DFT results

DD-r2SCANH with spin-orbit coupling predicts that the strontium phosphide SrP in P-62m has a calculated E_gap of 1.45 eV.
DFT (PBE) predicts that 6H-SiC in P63mc (+2.4% biaxial strain in the (11-20) plane, other dimensions held) has a calculated E_gap of 1.83 eV. As measured, unstrained SiC (6H, P63mc) has a band gap of 3.0 eV (indirect).
hybrid DFT (HSE06) predicts that Li2MgSnSe4 in I-4 has a calculated E_gap of 2.81 eV. In experiments on Li2MgSnSe4 (orthorhombic), the band gap is 2.62 eV.
DFT (r2SCAN) predicts that BaC4O4 in I-4m2 has a calculated E_gap of 2.94 eV.
DFT (PBE) gives a sheet of SnHgSe2 a calculated E_gap of 0.00 eV.
DFT (r2SCAN) predicts that Nb3Hg in Pm-3n has a calculated E_gap of 0.00 eV.
DFT (r2SCAN) predicts that AgNi2Cl6 in C2/m has a calculated E_gap of 0.00 eV.
DFT (PBE) predicts that Cs3Mg2Cl7 in I4/mmm has a calculated E_gap of 4.38 eV.
hybrid DFT (HSE06) predicts that PbZr(BO3)2 in R-3 has a calculated E_gap of 5.44 eV.
DFT (PBE) predicts that CuAl2-type chromium diantimonide has a calculated E_gap of 0.00 eV. When CrSb2 (Pnnm) is measured, the band gap is 0.14 eV (200 to 260 K, thermal gap, resistivity versus temperature).
hybrid DFT (HSE06) predicts that Sn3Te2Br2 in R-3m has a calculated E_gap of 0.99 eV.
DFT (PBEsol) gives CsCl-type MgRh in Pm-3m a calculated E_gap of 0.00 eV.
HSE06@PBE predicts that Al4PAs3 in I-42m has a calculated E_gap of 2.01 eV.
hybrid DFT (HSE06) gives indium phosphide a calculated E_gap of 1.30 eV. As measured, it has a band gap of 1.35 eV (sphalerite, at Γ).
r2SCAN+rVV10 gives silver selenite in P31m a calculated E_gap of 1.51 eV. Measurements on Ag2SeO3 (P21/c) find a band gap of 3.72 eV (powder, diffuse reflectance).
HSE06@PBE predicts that the lithium tantalum niobium oxide Li2TaNbO6 in R-3 (under uniaxial strain of -3.6% in the [0001] direction, other dimensions fixed) has a calculated E_gap of 4.84 eV.